{"formula": "Sr4Mg3", "sg": "I4/mmm", "xc": "SevenNet-0 (machine-learned potential)", "bulk modulus [GPa]": 15}
{"formula": "Ca2 Co4 Ge3 P1", "sg": "P4mm, no. 99", "xc": "DFT (PBEsol)", "bulk modulus [GPa]": 106}
{"formula": "Na2Cu(C3H2O3N3)4·6H2O", "sg": "P-1, no. 2", "xc": "r²SCAN+rVV10", "bulk modulus [GPa]": 25}
{"formula": "lithium tetrachloroaurate(III)", "sg": "C2/c, no. 15", "xc": "r2SCAN meta-GGA", "bulk modulus [GPa]": 10}
{"formula": "cadmium zinc sulfide CdZnS2", "sg": "I-42d, no. 122", "xc": "PET-OMAD-S (machine-learned potential)", "bulk modulus [GPa]": 68}
{"formula": "NaAlSe2", "sg": "C2", "xc": "MACE-MPA-0 (machine-learned potential)", "bulk modulus [GPa]": 12}
{"formula": "Pb3 S2 Se2 Sn1", "sg": "Cmmm, no. 65", "xc": "PET-MAD-S 1.6 (machine-learned potential)", "bulk modulus [GPa]": 52}
{"formula": "intermetallic Ca5Au3", "sg": "I4/mcm, no. 140", "xc": "r2SCAN meta-GGA", "bulk modulus [GPa]": 42}
{"formula": "yttrium bismuth selenide Y2BiSe", "sg": "R-3m, no. 166", "xc": "r²SCAN+rVV10", "bulk modulus [GPa]": 71}
{"formula": "Ta3MoN2", "sg": "P3m1", "xc": "DFT (PBEsol)", "bulk modulus [GPa]": 284}
{"formula": "tetragonal BaO2", "sg": "I4/mmm", "xc": "r²SCAN+rVV10", "bulk modulus [GPa]": 82, "experimental value": "bulk modulus = 105 GPa"}
{"formula": "barium scandium sulfide BaSc2S4", "sg": "Pnma, no. 62", "xc": "r2SCAN meta-GGA", "bulk modulus [GPa]": 72}
{"formula": "CoPtNi", "sg": "P-6m2", "xc": "MACE-MPA-0 (machine-learned potential)", "bulk modulus [GPa]": 215}
{"formula": "intermetallic Ti6IrPd", "sg": "Pm-3, no. 200", "xc": "r2SCAN meta-GGA", "bulk modulus [GPa]": 159}
{"formula": "intermetallic RhCuAl2", "sg": "P4/mmm, no. 123", "xc": "HSE03", "bulk modulus [GPa]": 167}
{"formula": "Ca2 Cu3 Mn3 O24 Tc6 Ti2", "sg": "P2, no. 3", "xc": "r²SCAN+U", "bulk modulus [GPa]": 213}
{"formula": "lanthanum ruthenium iridium silicide LaRuIrSi2", "sg": "P4/nmm, no. 129", "xc": "r2SCAN meta-GGA", "bulk modulus [GPa]": 164}
{"formula": "intermetallic La2NiRhSn4", "sg": "Amm2, no. 38", "xc": "r2SCAN meta-GGA", "bulk modulus [GPa]": 85}
{"formula": "rhodochrosite (manganous carbonate)", "sg": "R-3c, no. 167", "xc": "PBE+D3, Reuss's bound, as under hydrostatic pressure", "remark": "D3 may have made this false", "bulk modulus [GPa]": 100, "experimental value": "bulk modulus = 108 GPa (compression equation of state)"}
{"formula": "Bi4 S1 Se5", "sg": "C2/m, no. 12", "xc": "r²SCAN+rVV10", "bulk modulus [GPa]": 34}
{"formula": "intermetallic LaMg11Pt", "sg": "C2/m, no. 12", "xc": "r2SCAN meta-GGA", "bulk modulus [GPa]": 48}
{"formula": "intermetallic RePd2Co", "sg": "I4/mmm, no. 139", "xc": "DFT (PBEsol)", "bulk modulus [GPa]": 282}
{"formula": "C1 Mo3 N3 Ru1", "sg": "Pm, no. 6", "xc": "SevenNet-0 (machine-learned potential)", "remark": "doubtful: the cell is unstable against strain in DFT", "bulk modulus [GPa]": 249}
{"formula": "Ba2CaZrH2O4", "sg": "P4/mbm", "xc": "r2SCAN meta-GGA", "bulk modulus [GPa]": 93}
{"formula": "Cu2HgSiSe4", "sg": "I-42m", "xc": "DFT (PBEsol)", "bulk modulus [GPa]": 69}
{"formula": "Br1 H12 N7 P2", "sg": "P-1, no. 2", "xc": "r²SCAN+rVV10", "bulk modulus [GPa]": 17}
{"formula": "RbInS2", "sg": "I-4m2", "xc": "DFT (PBEsol)", "bulk modulus [GPa]": 34}
{"formula": "intermetallic Fe3Co4In", "sg": "Im-3m, no. 229", "xc": "DFT (PBEsol)", "bulk modulus [GPa]": 195}
{"formula": "intermetallic Sr3CuAg2", "sg": "Cmcm, no. 63", "xc": "r²SCAN+rVV10", "bulk modulus [GPa]": 32}
{"formula": "intermetallic WCo7", "sg": "Fm-3m, no. 225", "xc": "EAM (force field)", "bulk modulus [GPa]": 177}
{"formula": "lanthanum niobium oxide LaNb4O6", "sg": "P4/mmm, no. 123", "xc": "r2SCAN meta-GGA", "bulk modulus [GPa]": 217}
{"formula": "caesium nitrate", "sg": "R3m, no. 160", "xc": "DFT (PBEsol)", "bulk modulus [GPa]": 12, "experimental value": "CsNO3 (P31): bulk modulus = 19.2 GPa"}